{"compound": "SrAg2CuCl6", "space_group": "No. 1", "method": "HSE06", "calculated smallest valence-to-conduction band separation at the same k-point [eV]": 1.84}
{"compound": "InGa3O6", "space_group": "Cm", "experiment": "(In0.25Ga0.75)2O3 (alloy): band gap 4.55 eV (PLD film); In0.5Ga1.5O3 (alloy, monoclinic beta-Ga2O3 type (dominant), C2/m): band gap 4.55 eV (film)", "method": "HSE06", "calculated smallest valence-to-conduction band separation at the same k-point [eV]": 3.76, "calculated fundamental gap including spin–orbit effects [eV]": 3.72, "theoretical density [g/cm3]": 6.11, "energy relative to competing phases [meV atom⁻¹]": 23}